Simulation summary

Q: What does DFT (r2SCAN) give for ordered Mg₀.₅Zn₀.₅O (space group Pmc2₁, orthorhombic)?
A: The frequency of the highest polar LO mode is 671 cm-1.

Q: What does PET-OMat-S (machine-learned potential) give for NiCu₂Al (space group P4/mmm, tetragonal)?
A: The wavenumber of the lowest-lying optical phonon at the Brillouin zone centre (negative if imaginary) is 166.0 cm-1.

Task: estimate the DFT (r2SCAN) result for Pt₅Be₄Cd(001) (space group P4/mmm, tetragonal).
Answer: E_surf 1.3 J/m2

In the lab, BaAg2 (Imma) shows a volume of 28.16 Å³/atom (diffraction).
Task: estimate the DFT (r2SCAN) result for BaAg₂ (space group I4₁/amd, tetragonal).
Answer: V/N 30 Å³ per atom

Task: estimate the DFT (r2SCAN) result for Ni₆In₂N (space group P4/mmm, tetragonal).
Answer: σ_abs/V for a small spherical nanoparticle in water at λ = 400–700 nm 18 μm²/μm³ and σ_abs/V for a small spherical nanoparticle in water at λ = 700–1350 nm 6.3 μm²/μm³

Task: estimate the r2SCAN+U result for MgTi2O4 (space group I41/a).
Answer: heat of formation -3.1 eV/atom

Task: estimate the DFT (r2SCAN) result for Ir₂In₉ (space group P2₁/c, monoclinic).
Answer: Ir 5d orbital occupancy per atom 8.1, occupied Ir 5d band center relative to the Fermi level -2.93 eV, In 5s orbital occupancy per atom 1.1, occupied In 5s band center relative to the Fermi level -5.60 eV, In 5p orbital occupancy per atom 1.9 and occupied In 5p band center relative to the Fermi level -3.86 eV

Task: estimate the r2SCAN+rVV10 result for CsPbF₃(100) [Pm3̄m]/Ca₂ZnN₂(001) [I4/mmm].
Answer: ideal work of separation (W_sep) 1.18 J/m2, shortest interfacial contact distance 2.21 Å and interface dipole (ID) 1.22 eV

Q: What does hybrid DFT (HSE06) give for Ra₄Nb₃VO₁₂ (space group Im3̄m, cubic)?
A: The computed band gap in one spin channel is 1.56 eV.

Q: What does DFT (r2SCAN) give for HfPt5Al4 (space group P4/mmm)?
A: The heat of formation is -1.0 eV/atom.

Task: estimate the DFT (r2SCAN) result for SrCu₄Si₂ (space group Cmmm, orthorhombic).
Answer: reflectivity at 450 nm 45 %, reflectivity at 550 nm 49 %, reflectivity at 633 nm 56 % and reflectivity at 650 nm 56 %

Task: estimate the r2SCAN+rVV10 with HSE06 band edges result for a TaRuSb(100) [F4̄3m]/Cu₂CdSiTe₄(001) [I4̄2m] stack.
Answer: valence band offset ΔEv (positive if lower in Cu₂CdSiTe₄) 0.09 eV and conduction band offset ΔEc (positive if lower in Cu₂CdSiTe₄) 0.20 eV

Task: estimate the DFT (LDA) result for Cu2CdSnTe4 (space group I-42m).
Answer: wavenumber of the lowest-lying optical phonon at the Brillouin zone centre (negative if imaginary) 44.64 cm-1

Q: What does r2SCAN+U give for LiBaVF₆ (space group C2, monoclinic)?
A: The Ba quadrupolar coupling constant CQ (absolute value) is 47.0 MHz, the highest NQR transition frequency for Ba is 23.5 MHz, the electric field gradient Vzz at V is 7.55 ×10²¹ V/m², the quadrupole asymmetry parameter for vanadium is 0.78, the V quadrupolar coupling constant CQ (absolute value) is 9.49 MHz and the highest NQR transition frequency for V is 1.90 MHz.

Q: What does DFT (r2SCAN) give for ZnCd4SeTe4 (space group Imm2)?
A: The harmonic mean of the directional hole effective masses is 0.223 m_0.

Task: estimate the r2SCAN+U shifted to the HSE06 gap result for NaCo2TeO6 (space group R3).
Answer: static refractive index n(0) 2.06, ion-clamped dielectric constant 4.23, index of refraction n for 589 nm light 2.13, long-wavelength refractive-index anisotropy 0.098, birefringence at 589 nm 0.116 and reciprocal dispersive power 20